Calculated properties

We ran r²SCAN on Nb₅Ge₃ (space group No. 140) (remark: without LO-TO splitting) and found that its highest-frequency Γ mode without LO–TO splitting is 319 cm-1.
When MgAg2SiTe4 (space group I-42m) (-2% biaxial strain in the (100) plane) is calculated with SG4 (remark: without LO-TO splitting), the highest-frequency Γ mode without LO–TO splitting is 353 cm-1.
When LiCdSeI (space group R3m) is calculated with PET-OMat-S (machine-learned potential) (remark: without LO-TO splitting), the highest-frequency Γ mode without LO–TO splitting is 342 cm-1.
When HfTiC₂ (space group No. 166) (keeping the TiVC₂ lattice) is calculated with MACE-MPA-0 (machine-learned potential) (remark: without LO-TO splitting), the highest-frequency Γ mode without LO–TO splitting is 851 cm-1.
When Co₄Zr₆Si₃Ge₃ (space group No. 38) is calculated with SevenNet-0 (machine-learned potential) (remark: without LO-TO splitting), the highest-frequency Γ mode without LO–TO splitting is 377 cm-1.
When AuBr₃ (space group No. 2) is calculated with PET-OMAD-S+D3(BJ) (machine-learned potential) (remark: without LO-TO splitting), the highest-frequency Γ mode without LO–TO splitting is 247 cm-1.
When BaS2 (space group Immm) is calculated with GGA-PBEsol (remark: without LO-TO splitting), the highest-frequency Γ mode without LO–TO splitting is 470 cm-1. In experiments on BaS2 (C2/c), the highest zone-centre phonon is 474 cm⁻¹ (nanostructure, Raman).
We ran r²SCAN on PdTe (space group No. 225) (+1% (001) biaxial strain) (remark: without LO-TO splitting) and found that its highest-frequency Γ mode without LO–TO splitting is 144 cm-1.
We ran GGA-PBEsol on Al₃InN₄ (space group No. 38) (+3% (001) biaxial strain) (remark: without LO-TO splitting) and found that its highest-frequency Γ mode without LO–TO splitting is 712 cm-1.
When cubic antiperovskite Ca₃SiO is calculated with r²SCAN (remark: has imaginary modes; without LO-TO splitting), the highest-frequency Γ mode without LO–TO splitting is 353 cm-1.
When InSbO4 (space group P21/c) is calculated with r²SCAN (remark: without LO-TO splitting), the highest-frequency Γ mode without LO–TO splitting is 770 cm-1.
When PtZrTiS₆ (space group No. 156) is calculated with HSE06+D3(BJ) (remark: without LO-TO splitting), the highest-frequency Γ mode without LO–TO splitting is 397 cm-1.
When Rb₂SeCl₆ (space group No. 225) is calculated with r²SCAN+rVV10 (remark: without LO-TO splitting), the highest-frequency Γ mode without LO–TO splitting is 291 cm-1.
We ran r²SCAN+U on SrV4O8 (space group C2/m) (remark: has imaginary modes; without LO-TO splitting) and found that its highest-frequency Γ mode without LO–TO splitting is 663 cm-1.
We ran r²SCAN on RuS2 (space group Pnnm) (remark: without LO-TO splitting) and found that its highest-frequency Γ mode without LO–TO splitting is 471 cm-1.
We ran r²SCAN on BaMgAsBr (space group P4/nmm) (+2% biaxial strain in the (110) plane, other dimensions held) (remark: without LO-TO splitting) and found that its highest-frequency Γ mode without LO–TO splitting is 261 cm-1.
We ran r²SCAN on sphalerite-type CdSe (-1% (110) biaxial strain) (remark: without LO-TO splitting) and found that its highest-frequency Γ mode without LO–TO splitting is 166 cm-1. As measured, unstrained CdSe (zincblende, F-43m) has a zone-centre TO phonon of 169 cm⁻¹ (300 K).
We ran HSE on Cs₄PI (space group No. 166) (remark: without LO-TO splitting) and found that its highest-frequency Γ mode without LO–TO splitting is 178 cm-1.
We ran PET-OMAD-S (machine-learned potential) on RbBeI3 (space group C2/m) (remark: without LO-TO splitting) and found that its highest-frequency Γ mode without LO–TO splitting is 463 cm-1.
When La2CoPtO6 (space group P21/c) is calculated with r²SCAN+U (remark: without LO-TO splitting), the highest-frequency Γ mode without LO–TO splitting is 616 cm-1.
When CdAuNiSr (space group No. 160) is calculated with r²SCAN (remark: without LO-TO splitting), the highest-frequency Γ mode without LO–TO splitting is 191 cm-1.
We ran r²SCAN on Be2CdZn3Se6 (space group P3m1) (remark: without LO-TO splitting) and found that its highest-frequency Γ mode without LO–TO splitting is 538 cm-1.
When ZnCoCa₂O₂S₂ (space group No. 156) is calculated with CHGNet 0.3.0 (machine-learned potential) (remark: without LO-TO splitting), the highest-frequency Γ mode without LO–TO splitting is 483 cm-1.
When VZnPO₆ (space group No. 8) is calculated with MACE-MPA-0 (machine-learned potential) (remark: without LO-TO splitting), the highest-frequency Γ mode without LO–TO splitting is 1119 cm-1.